Calculations on tetragonal PdLa2O4 [P4/ncc, #130] with DFT (r2SCAN) yield a heat capacity C_v at 50 K of 32.9 J/(mol K), a heat capacity C_v at 100 K of 71.4 J/(mol K), a heat capacity C_v at 200 K of 123.2 J/(mol K), a heat capacity C_v at 298 K of 146.3 J/(mol K), a heat capacity C_v at 600 K of 166.6 J/(mol K) and a heat capacity C_v at 1000 K of 171.5 J/(mol K).
With DFT (r2SCAN), we obtain for tetragonal CdP2 [I4_122, #98] a heat capacity C_v at 50 K of 20.1 J/(mol K), a heat capacity C_v at 100 K of 37.8 J/(mol K), a heat capacity C_v at 200 K of 57.9 J/(mol K), a heat capacity C_v at 298 K of 66.0 J/(mol K), a heat capacity C_v at 600 K of 72.3 J/(mol K) and a heat capacity C_v at 1000 K of 73.8 J/(mol K). As measured, CdP2 (P43212) has a heat capacity of 68.19 J/(mol K) (300 K).
With DFT (r2SCAN), we obtain for monoclinic ZrLaBaN3 [P2_1/m, #11] a heat capacity C_v at 50 K of 32.4 J/(mol K), a heat capacity C_v at 100 K of 69.6 J/(mol K), a heat capacity C_v at 200 K of 110.4 J/(mol K), a heat capacity C_v at 298 K of 127.8 J/(mol K), a heat capacity C_v at 600 K of 143.4 J/(mol K) and a heat capacity C_v at 1000 K of 147.0 J/(mol K).
Calculations on orthorhombic PbFeO4B [Pnma, #62] with r2SCAN+U yield a heat capacity C_v at 50 K of 25.2 J/(mol K), a heat capacity C_v at 100 K of 55.3 J/(mol K), a heat capacity C_v at 200 K of 97.3 J/(mol K), a heat capacity C_v at 298 K of 121.8 J/(mol K), a heat capacity C_v at 600 K of 154.0 J/(mol K) and a heat capacity C_v at 1000 K of 165.9 J/(mol K).
Calculations on Ca2La3Sb3O14 [R-3m] with DFT (r2SCAN) yield a heat capacity C_v at 50 K of 66 J/(mol K), a heat capacity C_v at 100 K of 180 J/(mol K), a heat capacity C_v at 200 K of 348 J/(mol K), a heat capacity C_v at 298 K of 431 J/(mol K), a heat capacity C_v at 600 K of 513 J/(mol K) and a heat capacity C_v at 1000 K of 535 J/(mol K).
With DFT (r2SCAN), we obtain for monoclinic RhY2Si2 [C2/m, #12] a heat capacity C_v at 50 K of 26.5 J/(mol K), a heat capacity C_v at 100 K of 69.0 J/(mol K), a heat capacity C_v at 200 K of 104.0 J/(mol K), a heat capacity C_v at 298 K of 114.5 J/(mol K), a heat capacity C_v at 600 K of 122.0 J/(mol K) and a heat capacity C_v at 1000 K of 123.5 J/(mol K).
Calculations on triclinic ordered InTe0.5S2.5 [P1, #1] with r2SCAN+rVV10 yield a heat capacity C_v at 50 K of 33.6 J/(mol K), a heat capacity C_v at 100 K of 58.4 J/(mol K), a heat capacity C_v at 200 K of 83.2 J/(mol K), a heat capacity C_v at 298 K of 91.6 J/(mol K), a heat capacity C_v at 600 K of 97.6 J/(mol K) and a heat capacity C_v at 1000 K of 98.8 J/(mol K).
With r2SCAN+rVV10, we obtain for CdZnTe2 [Cm] a heat capacity C_v at 50 K of 47.6 J/(mol K), a heat capacity C_v at 100 K of 78.0 J/(mol K), a heat capacity C_v at 200 K of 93.2 J/(mol K), a heat capacity C_v at 298 K of 96.8 J/(mol K), a heat capacity C_v at 600 K of 99.2 J/(mol K) and a heat capacity C_v at 1000 K of 99.6 J/(mol K).